Simulation summary

crystal  symmetry  observed  theory  ΔE_f [eV atom⁻¹]
RbKAuAs  Ama2  -  OFR2  -0.53
monoclinic Zn8Ta7O24(HCO3)  Pm  -  r²SCANh  -2.29
Cr5Si3  I4/mcm  formation enthalpy = -64 kcal/mol (298 K)  vdW-DF2  -0.04
C15 ScNi2  -  formation enthalpy = -0.4457 eV/atom (powder, direct synthesis calorimetry)  vdW-DF-cx  -0.55
hexagonal YNiGa  P6_3/mmc  -  r2SCAN  -0.63
monoclinic Mg2InAl2  P2/m  -  HSE06  -0.02
tetragonal NbCr2B2  I4/mmm  -  r2SCAN  -0.39
orthorhombic ScNbP  Pnma  -  r2SCAN  -1.16